First-principles data

Within HSE06 with spin–orbit coupling, conduction electrons in orthorhombic TaBiO4 is found to have a maximum power factor divided by relaxation time at room temperature of 8.5 ×10¹⁰ W/(m K² s), a maximum power factor divided by relaxation time at 600 K of 18 ×10¹⁰ W/(m K² s) and a maximum power factor divided by relaxation time at 900 K of 22 ×10¹⁰ W/(m K² s). The (11-20) surface of RbAg(NO3)F [P-6m2] was studied in r2SCAN meta-GGA, where its VBM depth below vacuum equals 5.2 eV. Within r2SCAN meta-GGA, RhCoTi2 [P4/mmm] is found to have a PDOS(E_F) of titanium 3d orbitals per eV per atom of Ti of 0.95, a PDOS(E_F) of cobalt 3d orbitals per eV per atom of Co of 0.23 and a PDOS(E_F) of rhodium 4d orbitals per eV per atom of Rh of 0.48. SnCdTl2Te4 [I-42m] was studied in HSE06 hybrid DFT, where its theoretical bandgap energy equals 0.3 eV. Zn2Ag2TeO6 [C2/m] was studied in r²SCAN with spin–orbit coupling (remark: The undoped crystal's own electrons and holes change the coefficient by 10 μV/K or more up to 10¹⁸ per cm³ at 900 K, and the second set's often at heavier doping and lower temperature too. Those values hang on the gap, and on giving electrons and holes the same relaxation time. r2SCAN usually makes a gap too narrow. HSE06 gives these bands a gap of 2.12 eV), where its Seebeck coefficient S of the undoped material in its most conductive direction at 600 K equals -693 μV K⁻¹, its Seebeck coefficient S of the undoped material in its most conductive direction at 900 K equals -510 μV K⁻¹, its zero-doping Seebeck coefficient at 600 K in the second most conductive principal direction equals -519 μV K⁻¹, its zero-doping Seebeck coefficient at 900 K in the second most conductive principal direction equals -356 μV K⁻¹, its 600 K undoped thermopower along the axis of third-highest σ equals -518 μV K⁻¹ and its 900 K undoped thermopower along the axis of third-highest σ equals -346 μV K⁻¹. AuAsSe [Pca21] was studied in r²SCAN with spin–orbit coupling (remark: The undoped crystal's own electrons and holes change the coefficient by 10 μV/K or more up to 10¹⁹ per cm³ at 600 K and up to 10¹⁹ at 900 K, and the second set's often at heavier doping and lower temperature too. Those values, of which some even have their sign reversed, hang on the gap, and on giving electrons and holes the same relaxation time. r2SCAN usually makes a gap too narrow. HSE06 gives these bands a gap of 0.71 eV), where its S (undoped, 300 K) equals -133 μV K⁻¹, its S (undoped, 600 K) equals -57 μV K⁻¹ and its S (undoped, 900 K) equals -31 μV K⁻¹. O vacancy in Tb3ONSe2 [C2/m] (in the growth that favours it most) was studied in r²SCAN with HSE06 band edges (remark: further charges may be stable), where its midgap formation energy equals -0.37 eV. Within r²SCAN+U, NiSO4 [Cmcm] is found to have a theoretical smallest valence-to-conduction band separation at the same k-point of 3.95 eV. BaAsF [Cmcm] was studied in r²SCAN with spin–orbit coupling (remark: The undoped crystal's own electrons and holes change the coefficient by 10 μV/K or more up to 10²⁰ per cm³ at 300 K, up to 10²¹ at 600 K and up to 10²¹ at 900 K, and the second set's often at heavier doping and lower temperature too. Those values, of which some even have their sign reversed, hang on the overlap, and on giving electrons and holes the same relaxation time. r2SCAN can close a real gap. HSE06 gives these bands no gap), where its thermopower S (undoped, a direction, 300 K) equals -2 μV K⁻¹, its thermopower S (undoped, a direction, 600 K) equals -5 μV K⁻¹, its thermopower S (undoped, a direction, 900 K) equals -9 μV K⁻¹, its Seebeck tensor component S_bb at room temperature without doping equals 1 μV K⁻¹, its Seebeck tensor component S_bb at 600 K without doping equals 8 μV K⁻¹ and its Seebeck tensor component S_bb at 900 K without doping equals 10 μV K⁻¹. In experiments on CaSnO3 (Pm-3m), the volume is 10.97 Å³/atom (diffraction). CaSnO3 [Cmcm] was studied in r2SCAN meta-GGA, where its volume per atom equals 12 Å3/atom. Within r²SCAN+U, OsCuLaSrO6 [P1] is found to have an energy above hull (E_hull) of 16 meV atom⁻¹, a theoretical density of 7.69 g/cm3 and a ΔE_f with SOC of -2.278 eV per atom. InNi2La [Pmma] was studied in r2SCAN meta-GGA, where its superconducting gap Δ equals 0.023 meV, its London penetration length equals 64 nm, its ξ equals 2900 nm, its phonon-enhanced Sommerfeld coefficient equals 6.6 mJ/(K² mol of formula units), its total density of states at E_F (spin up + spin down) equals 0.50 per eV per atom and its unscreened plasma frequency equals 3.6 eV. Zn2Cu3La [Cmmm] was studied in r2SCAN meta-GGA, where its ΔE_f equals -0.3 eV per atom. Within r2SCAN meta-GGA, InNi21B20 [Pm-3m] is found to have a R(450 nm) of 43 %, a R(550 nm) of 45 %, a R(633 nm) of 48 % and a R(650 nm) of 50 %. Within r2SCAN meta-GGA, OsRb3H7 [P42/mnm] is found to have a Rb 4p orbital occupancy per atom of 6.0, a normalized first moment of the occupied Rb 4p projected density of states about the VBM of -11.45 eV, an Os 5d orbital occupancy per atom of 7.3, a normalized first moment of the occupied Os 5d projected density of states about the VBM of -1.76 eV, a H 1s orbital occupancy per atom of 1.3 and a normalized first moment of the occupied H 1s projected density of states about the VBM of -3.18 eV. Within r2SCAN meta-GGA, ZrSrGe2O7 [C2] is found to have a vibrational free energy at 50 K of 70 meV atom⁻¹, a vibrational free energy at 100 K of 68 meV atom⁻¹, a vibrational free energy at 200 K of 58 meV atom⁻¹, a vibrational free energy at 298 K of 41 meV atom⁻¹, a vibrational free energy at 600 K of -47 meV atom⁻¹ and a vibrational free energy at 1000 K of -218 meV atom⁻¹. Within r2SCAN meta-GGA, Li2AlO4B [P21/c] (at 600 K) is found to have a lattice thermal conductivity κ_L in the a direction of 3.1 W m-1 K-1, a b-axis lattice thermal conductivity of 4.7 W m-1 K-1 and a lattice thermal conductivity κ_l in the c direction of 3.6 W m-1 K-1. S on In's site in BiInS3 [Pnma] was studied in HSE06 hybrid DFT (remark: further charges may be stable), where its charge-state transition level (+/−) referenced to the VBM equals 1.36 eV and its charge-state transition level (+/−) under the CBM equals 0.81 eV. Np3AcTl4O12 [Im-3m] was studied in r²SCAN shifted to the HSE06 gap, where its photon energy at which the direct absorption coefficient reaches 10 μm⁻¹ equals 3.15 eV, its direct absorption coefficient at 589 nm equals 0.00 per μm and its ideal solar cell efficiency η (thickness L = 0.5 μm, direct absorption) equals 4.9 %. Yb4OF6 [P42/nmc] was studied in r2SCAN meta-GGA, where its G equals 41 GPa and its elastic modulus (E) equals 106 GPa. the InP/Hg0.125Mg0.875S0.6875Te0.3125 heterojunction (substrate: InP(110)) was studied in HSE06 with spin–orbit coupling, where its VBM of InP relative to Hg0.125Mg0.875S0.6875Te0.3125 equals 0.471 eV, its theoretical E_g(InP) equals 1.38 eV and its theoretical E_g(Hg0.125Mg0.875S0.6875Te0.3125) equals 2.32 eV. Mg7Sr6H26 [C2/m] was studied in HSE06 hybrid DFT, where its ε_inf equals 3.95, its n equals 1.99, its Δn equals 0.021, its sub-gap reflectivity R equals 0.109 and its electronic dipole polarizability equals 54.5 Å³ per formula unit. IrO2(110) (P42/mnm)/Cu2HgSiS4(110) (Pmn21) was studied in r²SCAN+rVV10, where its shortest interatomic distance across the interface equals 1.93 Å and its interfacial dipole equals 1.21 eV. Within optB88-vdW, ScGa2AlN4 [P-4m2] is found to have a wavenumber of the lowest-lying optical phonon at the Brillouin zone centre (negative if imaginary) of 128.6 cm-1. Within HSE06 hybrid DFT, CoY6S4 [Cmcm] is found to have a theoretical bandgap energy of 0.0 eV. Within r2SCAN meta-GGA, Rh4ZrSi2 [Pnma] is found to have a first-neighbor distance r(Rh–Si) of 2.32 Å and a first-neighbor distance r(Zr–Rh) of 2.66 Å. Within r²SCAN+rVV10, NiSi(001) (Pnma)/PtTe2(0001) (P-3m1) is found to have a work of separation of 1.11 J/m2, a shortest interatomic distance across the interface of 2.40 Å and a work function of NiSi minus that of PtTe2 of 0.228 eV. GaAlSi2O6 [P31m] was studied in r²SCAN+D3(BJ)-ATM, where its average ε_∞ equals 3.124, its directionally averaged long-wavelength refractive index equals 1.767 and its signed birefringence (n_ε − n_ω) equals 0.012. Sn6As2Te3S [C2/m] was studied in r²SCAN+rVV10, where its CIELAB lightness equals 88, its CIELAB a* equals 0.00, its b* value equals 2 and its C*_ab equals 2. V3MgO4F4 [Pm] was studied in r²SCAN with spin–orbit coupling, where its spin-only saturation magnetization μ₀M_s equals 0.42 T. In experiments on ZrCaO3 (Pm-3m), the volume is 12.99 Å³/atom (diffraction). ZrCaO3 [R-3c] was studied in DFT (PBEsol), where its volume per atom equals 13 Å3/atom. Within MACE-MPA-0 (machine-learned potential), AlMoGe [P3212] (on the lattice of MoSiGe) is found to have a wavenumber of the lowest-lying optical phonon at the Brillouin zone centre (negative if imaginary) of 105.4 cm-1.